{"formula": "RbCa2Nb3O10 (P4/mmm, 16 atoms per cell, 298 K, diffraction)", "source": "experimental", "conventional cell volume [Å³]": 222}
{"formula": "Li2CrO4 (R-3, hexagonal axes, 126 atoms per cell, diffraction)", "source": "experimental", "conventional cell volume [Å³]": 1600}
{"formula": "SiO2 (P42/mnm, 6 atoms per cell, diffraction)", "source": "experimental", "conventional cell volume [Å³]": 47}
{"formula": "RhSn (FeSi type, P213, 8 atoms per cell)", "source": "experimental", "conventional cell volume [Å³]": 135}
{"formula": "Zr3V2Ga4 (Pnma, Z = 8, diffraction)", "source": "experimental", "conventional cell volume [Å³]": 1270}
{"formula": "PbVO3 (layered tetragonal perovskite, P4mm, Z = 1, powder, diffraction)", "source": "experimental", "conventional cell volume [Å³]": 67}
{"formula": "LaFeO3 (orthorhombic perovskite, Pnma, Z = 4, 300 K, Pnma setting, neutron powder diffraction)", "source": "experimental", "conventional cell volume [Å³]": 243}
{"formula": "K4BaGe3O9 (C2, Z = 4, diffraction)", "source": "experimental", "conventional cell volume [Å³]": 1180}
{"formula": "NdFe3(BO3)4 (huntite type, trigonal, R32, hexagonal axes, 60 atoms per cell, 300 K, hexagonal setting, powder neutron diffraction)", "source": "experimental", "conventional cell volume [Å³]": 606}
{"formula": "CHN2O6 (P21/c, 40 atoms per cell, 173 K, diffraction)", "source": "experimental", "conventional cell volume [Å³]": 457}
{"formula": "ScSnAu (F-43m, Z = 4, diffraction)", "source": "experimental", "conventional cell volume [Å³]": 264}
{"formula": "BaSO4 (Pnma, 24 atoms per cell, diffraction)", "source": "experimental", "conventional cell volume [Å³]": 346}
{"formula": "K2TiF6 (cubic, Fm-3m, Z = 4, high-temperature phase, above 300-350 C)", "source": "experimental", "conventional cell volume [Å³]": 576}
{"formula": "CaSeO4 (Cmce, 48 atoms per cell, single crystal, single-crystal X-ray diffraction)", "source": "experimental", "conventional cell volume [Å³]": 663}
{"formula": "SrMoO4 (tetragonal, I41/a, Z = 4)", "source": "experimental", "conventional cell volume [Å³]": 349}
{"formula": "Sr3ErRhO6 (R-3c, hexagonal axes, Z = 6, powder X-ray diffraction)", "source": "experimental", "conventional cell volume [Å³]": 931}
{"formula": "Sr2InPd2 (C2/c, Z = 4, diffraction)", "source": "experimental", "conventional cell volume [Å³]": 511}
{"formula": "TbZn2 (Imma, Z = 4, diffraction)", "source": "experimental", "conventional cell volume [Å³]": 242}
{"formula": "MnCl2 (scacchite, rhombohedral, R-3m, hexagonal axes, 9 atoms per cell)", "source": "experimental", "conventional cell volume [Å³]": 210}
{"formula": "Dy3Co29Si4B10 (P4/nmm, Z = 2, diffraction)", "source": "experimental", "conventional cell volume [Å³]": 984}
{"formula": "Nd2O3 (Ia-3, 80 atoms per cell, diffraction)", "source": "experimental", "conventional cell volume [Å³]": 1360}
{"formula": "C8H9 (C2/c, Z = 8, 123 K, diffraction)", "source": "experimental", "conventional cell volume [Å³]": 1140}
{"formula": "Tl2SnAs2S6 (P-3, Z = 1, diffraction)", "source": "experimental", "conventional cell volume [Å³]": 277}
{"formula": "HgGa2Se4 (tetragonal, I-4, 14 atoms per cell, ordered phase)", "source": "experimental", "conventional cell volume [Å³]": 352}
{"formula": "HgBa2Ca2Cu3O8 (tetragonal, P4/mmm, Z = 1, with unspecified excess oxygen)", "source": "experimental", "conventional cell volume [Å³]": 236}
{"formula": "Hg5Br2O4 (Ibam, 44 atoms per cell, diffraction)", "source": "experimental", "conventional cell volume [Å³]": 850}
{"formula": "Ba2S3 (I41md, Z = 4, experimental cell quoted from ICSD 70058)", "source": "experimental", "conventional cell volume [Å³]": 596}
{"formula": "CaWO4 (scheelite, I41/a, 24 atoms per cell, powder, 1273 K, HT-XRD Rietveld)", "source": "experimental", "conventional cell volume [Å³]": 327}
{"formula": "MnSc2S4 (spinel, Fd-3m, 56 atoms per cell, X-ray diffraction)", "source": "experimental", "conventional cell volume [Å³]": 1200}
{"formula": "NaI (rock salt, Fm-3m, 8 atoms per cell)", "source": "experimental", "conventional cell volume [Å³]": 272}
{"formula": "ZnPr (cubic, Pm-3m, Z = 1)", "source": "experimental", "conventional cell volume [Å³]": 50}
{"formula": "Nd4(GeS4)3 (rhombohedral, hexagonal axes, R3c, hexagonal axes, Z = 6)", "source": "experimental", "conventional cell volume [Å³]": 2560}